DFT (r2SCAN) run on Pd8In2S (space group P4/mmm), neutral S vacancy finished: vacancy-induced Δμ_tot = 0.00 μ_B
DFT (r2SCAN) run on AlGa3Cu4Se8 (space group P1) (remark: signs depend on the cell's orientation) finished: SHG tensor component d32 = -2.22 pm/V, SHG tensor component d31 = -1.59 pm/V, SHG tensor component d23 = -1.12 pm/V, SHG tensor component d11 = -0.57 pm/V
r2SCAN+U run on Mn3Fe2VP6O24 (space group P1) finished: electric field gradient (EFG) Vzz at vanadium nuclei = -10.2 ×10²¹ V/m², electric field gradient asymmetry η at the vanadium nucleus = 0.40, magnitude of the V quadrupole coupling constant = 12.9 MHz, highest ν_NQR(V) = 2.72 MHz
DFT-LDA run on NiO (space group Fm-3m) (remark: not the ground state; doubtful) finished: average volume per atom = 8 A^3/atom [experiment: volume 9.11 Å³/atom (diffraction)]
MACE-MPA-0 (machine-learned potential) run on In5Ag (space group P4/mmm) finished: elastic stiffness coefficient c44 = 2.64 GPa, Hill-averaged Poisson ratio = 0.440, longitudinal wave speed cL in a polycrystal = 2.398 km s⁻¹, aggregate shear-wave velocity VS = 0.783 km s⁻¹, Debye temperature from elastic constants = 90.41 K
DFT (r2SCAN) run on PrRuO3 (space group Pnma), 99Ru Mössbauer spectrum finished: Ru Mössbauer isomer shift with respect to ruthenium metal = -0.62 mm/s, e²qQ for Ru = -0.96 mm/s, electric field gradient (EFG) Vzz at ruthenium nuclei = -12.4 ×10²¹ V/m², electric field gradient asymmetry η at the ruthenium nucleus = 0.59
r2SCAN+rVV10 run on YBaSe2 (space group R-3m) finished: G-modulus = 35.7 GPa, Young's modulus (Y) = 89.6 GPa, Poisson's ratio = 0.25, density = 5.57 g/cc, bulk modulus = 60.8 GPa, universal elastic anisotropy (AU) = 1.6
hybrid DFT (HSE06) run on Ni3O4 (space group Cmmm) finished: magnitude of the largest Ni magnetic moment within atomic spheres = 1.69 μ_B